Lattice constant a: theory against experiment

U2Fe2Sn (P4/mbm): experiment: 7.296 Å (diffraction) | calculated: PBEsol 7.173 Å; r2SCAN 7.245 Å
HfCuSn (P63mc): experiment: 4.437 Å (polycrystal, powder X-ray diffraction) | calculated: r2SCAN 4.446 Å
CaZn11 (I41/amd): experiment: 10.699 Å (quoted from Pearson's crystal database) | calculated: r2SCAN 10.5 Å
α-Mg3N2: experiment: 9.95 Å (cubic); 9.97 Å (cI80); 9.966 Å; 9.96 Å (D5_3 (bixbyite type), diffraction) | calculated: r2SCAN 9.917 Å; HSE06 9.919 Å
CsCl-type LaZn (Pm-3m): experiment: 3.75 Å (B2 (CsCl type)); 3.758 Å (cubic); 3.76 Å (B2) | calculated: PBE 3.763 Å; r2SCAN 3.753 Å
Ag3PO4 (P-43n): experiment: 6.004 Å (diffraction structure determination); 6.01 Å (H2_1, diffraction) | calculated: r2SCAN 6.018 Å; HSE06 6.067 Å; PBEsol 5.976 Å
TlYbS2 (R-3m): experiment: 4.01 Å (alpha-NaFeO2 type) | calculated: r2SCAN 4.043 Å
TlSbTe2 (R-3m): experiment: 4.425 Å (CsCl2I type); 4.439 Å (F5_1) | calculated: PBEsol 4.418 Å; r2SCAN 4.467 Å; PBE 4.498 Å
perovskite RbUO3: experiment: 4.322 Å (powder, diffraction); 4.323 Å (cubic perovskite) | calculated: PBEsol 4.311 Å
CsTe2O6 (Fd-3m): experiment: 10.321 Å (233 K, diffraction) | calculated: r2SCAN 10.45 Å; PBE 10.57 Å
C40 CrSi2 (P6222): experiment: 4.42 Å (C40); 4.432 Å (hexagonal C40, X-ray diffraction) | calculated: HSE06 4.348 Å; LDA 4.335 Å; PBE0 4.346 Å
hexagonal GaN: experiment: 3.189 Å (α); 3.188 Å (wurtzite); 3.19 Å (wurtzite, 298 K); 3.18 Å | calculated: PBE0 3.184 Å; r2SCAN 3.183 Å; PBE 3.219 Å